Q: What does r2SCAN give for Ti6TaZn5 in Immm?
A: The volume is 16 Å³ per atom.

Q: What does r2SCAN give for Ti2Nb2VB6 in Cmmm?
A: The mean Bader basin volume (Ti) is 9.2 Å³, the mean Bader basin volume (Nb) is 13.6 Å³, the mean Bader basin volume (V) is 8.8 Å³ and the mean Bader basin volume (B) is 9.4 Å³.

Task: estimate the r2SCAN result for Nb2Rh9Pd in P4/mmm.
Answer: interband ε2 (3 eV) 28 and interband ε2 (5 eV) 6.9

Q: What does r2SCAN give for KRb3S2 in P-4m2, no. 115?
A: The energy of formation is -1.2 eV per atom.

Task: estimate the r2SCAN result for PaCoRbS3 in Cmcm, no. 63.
Answer: mean Bader charge (Rb) 0.83 e, mean Bader charge (Co) 0.48 e, mean Bader charge (Pa) 2.13 e and mean Bader charge (S) -1.15 e

Task: estimate the HSEsol result for orthorhombic ScPrO3.
Answer: static permittivity 22
In experiments on ScPrO3 (Pnma), the static permittivity is 29 (film, along b, microwave microscopy).

Task: estimate the r2SCAN result for Cs3B6H12S4Br in P63mc.
Answer: electrons per atom (filled shells, Br 4p) 5.8 and band centre from the valence band top (filled shells, Br 4p) -0.43 eV

Task: estimate the HSE06 result for AcTlS2 in P4/mmm, no. 123.
Answer: calculated least direct gap 0.50 eV